[DFT (PBEsol)] GaCo2Fe2 in R-3m: bulk modulus = 205 GPa
[r²SCAN+rVV10 shifted to the HSE06 gap] CsAg2PS4 in I222: refractive index at 589 nm (along a) = 2.39, refractive index at 589 nm (along b) = 2.35, refractive index at 589 nm (along c) = 2.29
[r²SCAN+rVV10] I4/mmm WSi2(101) on P21/m V2O5(001): shortest distance across = 1.65 Å, interface dipole = -2.03 eV
[r2SCAN meta-GGA] Pd3NiGe2 in Ibam: formation energy = -0.4 eV/atom
[r2SCAN meta-GGA] Mn3Cd2SSe4 in R3m (remark: not the ground state): largest spin moment on one atom = 4.535 μB
[r²SCAN+U] Y4Mo4O11 in Pbam, (010) surface, ending in Y over Y and 4 O: filled surface states above valence top = 0.20 eV, empty surface states below conduction bottom = 0.66 eV, tensile surface stress averaged over directions = -1.3 N/m
[r2SCAN meta-GGA] In2Ag3K in Cmcm: magnetic moment = 0.0 μB/atom
[DFT (PBEsol)] Li2ZnSnS4 in Pc: theoretical smallest direct gap = 2.187 eV [experiment: band gap = 2.87 eV (powder, diffuse reflectance)]
[r²SCAN+rVV10] Ag2MgAsSe4 in I-4: field gradient Vzz (Mg) = -0.03 ×10²¹ V/m², field gradient Vzz (As) = -0.90 ×10²¹ V/m², field gradient's asymmetry (As) = 0.00, quadrupole coupling size (As) = 6.75 MHz, highest NQR line (As) = 3.37 MHz, field gradient Vzz (Se) = 33.4 ×10²¹ V/m²
[r²SCAN+U] AlFeMg2KSi3O12 in P1: volume = 12 Å³/atom
[r2SCAN meta-GGA] Ba3Mg2Cu2P4 in P-3m1: vibrational free energy (50 K) = 32 meV/atom, vibrational free energy (100 K) = 28 meV/atom, vibrational free energy (200 K) = 8 meV/atom, vibrational free energy (298 K) = -22 meV/atom, vibrational free energy (600 K) = -157 meV/atom, vibrational free energy (1000 K) = -394 meV/atom
[r2SCAN meta-GGA] Li6Si2O7 in P-421m: highest mode slope = 6.5 cm-1/GPa, highest mode Gruneisen parameter = 0.52, least Gruneisen parameter of modes from 50 cm-1 = 0.31, bulk modulus = 86 GPa
[r2SCAN meta-GGA] LaCeS2F2 in P4mm: mean Bader basin volume (La) = 18.6 Å³, mean Bader basin volume (Ce) = 18.2 Å³, mean Bader basin volume (S) = 26.0 Å³, mean Bader basin volume (F) = 12.0 Å³
[the study of a defect (r²SCAN, against HSE06's band edges, with one trapped carrier's self-interaction removed)] InAgSiSe4 in I-4, boron replacing silicon: defect's formation energy in mid-gap, under the growth that favours it = 0.50 eV
[r²SCAN+rVV10] Ti(0001) [P63/mmc]/HfGeO4(001) [I41/a]: shortest distance across = 1.94 Å, interface dipole = 0.39 eV
[r²SCAN+rVV10] Au(111) [Fm-3m]/RbNdSe2(0001) [R-3m]: shortest distance across = 3.40 Å, interface dipole = 3.05 eV